We ran GGA-PBEsol on Cu3Pt (Pm-3m, no. 221) and found that its average linear CTE at 300 K is 11.34 ppm/K, its average Grüneisen parameter at 300 K is 2.099, its constant-pressure heat capacity at 300 K is 97.64 J/(mol K) and its entropy (298.15 K) is 135.04 J/(mol K).
When Pt6ZnSn (Fm-3m, no. 225) is calculated with GGA-PBEsol, the average linear CTE at 300 K is 10.26 ppm/K, the average Grüneisen parameter at 300 K is 2.747, the constant-pressure heat capacity at 300 K is 202.00 J/(mol K) and the entropy (298.15 K) is 328.16 J/(mol K).
When rock-salt potassium bromide (KBr) (Fm-3m, no. 225) is calculated with PET-OMAD-S (machine-learned potential), the average linear CTE at 300 K is 42.36 ppm/K, the average Grüneisen parameter at 300 K is 1.635, the constant-pressure heat capacity at 300 K is 52.16 J/(mol K) and the entropy (298.15 K) is 97.66 J/(mol K). As measured, it has a linear thermal expansion coefficient of 43 10⁻⁶/K (293 to 333 K), a Grüneisen parameter of 1.49 (283 K), a heat capacity of 52.3 J/(mol K) (298 K) and a standard entropy of 95.9 J/(mol K) (cubic, 298 K).
We ran GGA-PBEsol on HfTi3 (Pm-3m) and found that its average linear CTE at 300 K is 8.416 ppm/K, its average Grüneisen parameter at 300 K is 1.207, its constant-pressure heat capacity at 300 K is 101.24 J/(mol K) and its entropy (298.15 K) is 153.60 J/(mol K).
When Cr3W (Fm-3m, no. 225) is calculated with PET-OMAD-S (machine-learned potential), the average linear CTE at 300 K is 6.812 ppm/K, the average Grüneisen parameter at 300 K is 1.777, the constant-pressure heat capacity at 300 K is 91.04 J/(mol K) and the entropy (298.15 K) is 102.32 J/(mol K).
When galena (lead monosulfide) (PbS) (Fm-3m, no. 225) is calculated with GGA-PBEsol, the average linear CTE at 300 K is 18.51 ppm/K, the average Grüneisen parameter at 300 K is 2.142, the constant-pressure heat capacity at 300 K is 50.02 J/(mol K) and the entropy (298.15 K) is 88.54 J/(mol K). In the lab, it shows a linear thermal expansion coefficient of 19 10⁻⁶/K (galena, 300 K), a Grüneisen parameter of 2.5 (powder, 300 K, thermodynamic), a heat capacity of 49.5 J/(mol K) (298.15 K, evaluated compilation) and a standard entropy of 91.2 J/(mol K) (298.15 K, evaluated compilation).
We ran PET-OMAD-S (machine-learned potential) on NiGa (R-3m) and found that its average linear CTE at 300 K is 22.38 ppm/K, its average Grüneisen parameter at 300 K is 3.088, its constant-pressure heat capacity at 300 K is 50.48 J/(mol K) and its entropy (298.15 K) is 73.80 J/(mol K). Experimentally, NiGa (Pm-3m) has a linear thermal expansion coefficient of 15.7 10⁻⁶/K (293 K, provisional recommended values).
We ran PET-OMAD-S (machine-learned potential) on rock-salt tantalum(IV) carbide (TaC) (Fm-3m, no. 225) (pressure: 8 GPa) and found that its average linear CTE at 300 K is 5.899 ppm/K, its average Grüneisen parameter at 300 K is 2.131, its constant-pressure heat capacity at 300 K is 36.50 J/(mol K) and its entropy (298.15 K) is 45.44 J/(mol K). In experiments on TaC (Fm-3m) at ambient pressure, the linear thermal expansion coefficient is 6.5 10⁻⁶/K (ceramic, 298 to 1273 K) and the standard entropy is 10.1 cal/(mol K) (298 K, S298 - S0, without zero-point entropy). In experiments on TaC (cubic, Fm-3m) at ambient pressure, the heat capacity is 36.6 J/(mol K).
When rock-salt muriate of potash (KCl) (Fm-3m, no. 225) (pressure: 4 GPa) is calculated with PET-OMAD-S (machine-learned potential), the average linear CTE at 300 K is 18.88 ppm/K, the average Grüneisen parameter at 300 K is 1.387, the constant-pressure heat capacity at 300 K is 48.84 J/(mol K) and the entropy (298.15 K) is 73.36 J/(mol K). When KCl (Fm-3m) at ambient pressure is measured, the heat capacity is 50.6 J/(mol K) (273 K) and the standard entropy is 82.6 J/(mol K) (298.15 K, evaluated compilation). When KCl (NaCl structure, Fm-3m) at ambient pressure is measured, the Grüneisen parameter is 1.49 (298 K, thermal expansion data). When KCl (sylvite, Fm-3m) at ambient pressure is measured, the linear thermal expansion coefficient is 36 10⁻⁶/K.
We ran GGA-PBE on LiH (Fm-3m) (remark: doubtful) and found that its average linear CTE at 300 K is 30.28 ppm/K, its average Grüneisen parameter at 300 K is 1.179, its constant-pressure heat capacity at 300 K is 28.06 J/(mol K) and its entropy (298.15 K) is 18.798 J/(mol K). As measured, it has a linear thermal expansion coefficient of 34.3 10⁻⁶/K (298 K), a heat capacity of 27.9 J/(mol K) (298.15 K) and a standard entropy of 20.01 J/(mol K) (298 K).
When K4H3Br (Pm-3m, no. 221) is calculated with GGA-PBEsol (remark: doubtful), the average linear CTE at 300 K is 53.11 ppm/K, the average Grüneisen parameter at 300 K is 1.837, the constant-pressure heat capacity at 300 K is 190.00 J/(mol K) and the entropy (298.15 K) is 287.20 J/(mol K).
We ran GGA-PBE on blue gold (AuIn2) and found that its average linear CTE at 300 K is 22.66 ppm/K, its average Grüneisen parameter at 300 K is 2.163, its constant-pressure heat capacity at 300 K is 77.73 J/(mol K) and its entropy (298.15 K) is 149.22 J/(mol K).
We ran GGA-PBEsol on rock-salt calcium monosulfide (CaS) (Fm-3m, no. 225) (pressure: 2 GPa) and found that its average linear CTE at 300 K is 11.59 ppm/K, its average Grüneisen parameter at 300 K is 1.395, its constant-pressure heat capacity at 300 K is 46.30 J/(mol K) and its entropy (298.15 K) is 53.90 J/(mol K). Experimentally, CaS (Fm-3m) at ambient pressure has a heat capacity of 47.4 J/(mol K) (300 K) and a standard entropy of 56.48 J/(mol K) (298 K). Experimentally, CaS (cubic, Fm-3m) at ambient pressure has a linear thermal expansion coefficient of 14.8 10⁻⁶/K (273 to 1123 K).
When cubic barium dichloride (BaCl2) (Fm-3m, no. 225) is calculated with GGA-PBEsol, the average linear CTE at 300 K is 21.82 ppm/K, the average Grüneisen parameter at 300 K is 1.732, the constant-pressure heat capacity at 300 K is 74.94 J/(mol K) and the entropy (298.15 K) is 122.01 J/(mol K). Experiment gives BaCl2 (Pnma) a heat capacity of 75.1 J/(mol K) (298.15 K) and a standard entropy of 123.7 J/(mol K) (298.15 K, evaluated compilation).
We ran PET-OMAD-S (machine-learned potential) on aluminium diboride (AlB2) (P6/mmm, no. 191) and found that its average linear CTE at 300 K is 11.75 ppm/K, its average Grüneisen parameter at 300 K is 2.021, its constant-pressure heat capacity at 300 K is 48.90 J/(mol K) and its entropy (298.15 K) is 35.28 J/(mol K). In the lab, it shows a heat capacity of 43.64 J/(mol K) (AlB2 type) and a standard entropy of 34.73 J/(mol K) (298.15 K).
When HfV2B6 (R-3m, no. 166) is calculated with GGA-PBEsol, the average linear CTE at 300 K is 5.720 ppm/K, the average Grüneisen parameter at 300 K is 1.526, the constant-pressure heat capacity at 300 K is 143.10 J/(mol K) and the entropy (298.15 K) is 109.89 J/(mol K).
When AlB2-type tantalum diboride (TaB2) (P6/mmm, no. 191) is calculated with PET-OMAD-S (machine-learned potential), the average linear CTE at 300 K is 6.714 ppm/K, the average Grüneisen parameter at 300 K is 1.745, the constant-pressure heat capacity at 300 K is 50.82 J/(mol K) and the entropy (298.15 K) is 48.57 J/(mol K). In experiments on TaB2 (P6/mmm), the linear thermal expansion coefficient is 8.2 10⁻⁶/K (300 to 1300 K), the heat capacity is 48.12 J/(mol K) (298.15 K) and the standard entropy is 46 J/(mol K) (hexagonal, 298 K).
When K (Fm-3m) is calculated with GGA-PBEsol (remark: doubtful), the average linear CTE at 300 K is 59.46 ppm/K, the average Grüneisen parameter at 300 K is 1.123, the constant-pressure heat capacity at 300 K is 26.86 J/(mol K) and the entropy (298.15 K) is 61.46 J/(mol K). In experiments on K (Im-3m), the linear thermal expansion coefficient is 83 10⁻⁶/K, the heat capacity is 29.58 J/(mol K) (298.15 K) and the standard entropy is 15.2 cal/(mol K) (298 K, heat capacity integration). In experiments on K (bcc, Im-3m), the Grüneisen parameter is 1.34.
When rock-salt lead monoselenide (PbSe) (Fm-3m, no. 225) (pressure: 6 GPa) is calculated with GGA-PBE, the average linear CTE at 300 K is 11.12 ppm/K, the constant-pressure heat capacity at 300 K is 49.68 J/(mol K) and the entropy (298.15 K) is 94.82 J/(mol K). As measured, PbSe (Fm-3m) at ambient pressure has a linear thermal expansion coefficient of 20 10⁻⁶/K (293 K). As measured, PbSe (NaCl type, Fm-3m) at ambient pressure has a standard entropy of 24.5 cal/(mol K) (298 K). As measured, PbSe (rock salt, Fm-3m) at ambient pressure has a heat capacity of 50 J/(mol K) (ceramic, 295 K, PPMS calorimetry).
We ran GGA-PBEsol on altaite (lead monotelluride) (PbTe) and found that its average linear CTE at 300 K is 18.51 ppm/K, its average Grüneisen parameter at 300 K is 2.062, its constant-pressure heat capacity at 300 K is 51.06 J/(mol K) and its entropy (298.15 K) is 109.16 J/(mol K). Measurements on it find a linear thermal expansion coefficient of 19.8 10⁻⁶/K (298 K), a Grüneisen parameter of 2 (approximate value), a heat capacity of 50.6 J/(mol K) (cubic, 298 K) and a standard entropy of 110.1 J/(mol K) (298 K).
We ran GGA-PBEsol on rock-salt stannous telluride (SnTe) (pressure: 6 GPa) and found that its average linear CTE at 300 K is 9.524 ppm/K, its constant-pressure heat capacity at 300 K is 49.48 J/(mol K) and its entropy (298.15 K) is 91.50 J/(mol K). Experiment gives SnTe (Fm-3m) at ambient pressure a heat capacity of 51.5 J/(mol K) (298.15 K) and a standard entropy of 98.7 J/(mol K) (298 K). Experiment gives SnTe (cubic, Fm-3m) at ambient pressure a linear thermal expansion coefficient of 21 10⁻⁶/K (270 K).
We ran GGA-PBE on rock-salt SrSe (Fm-3m) and found that its average linear CTE at 300 K is 15.61 ppm/K, its average Grüneisen parameter at 300 K is 1.496, its constant-pressure heat capacity at 300 K is 49.64 J/(mol K) and its entropy (298.15 K) is 83.36 J/(mol K).
When SrCd2As2 (C2/m, no. 12) is calculated with GGA-PBEsol, the average linear CTE at 300 K is 14.52 ppm/K, the average Grüneisen parameter at 300 K is 1.435, the constant-pressure heat capacity at 300 K is 123.25 J/(mol K) and the entropy (298.15 K) is 209.80 J/(mol K).
When B2 IrAl (Pm-3m) is calculated with LDA, the average linear CTE at 300 K is 7.549 ppm/K, the average Grüneisen parameter at 300 K is 2.097, the constant-pressure heat capacity at 300 K is 45.34 J/(mol K) and the entropy (298.15 K) is 54.12 J/(mol K).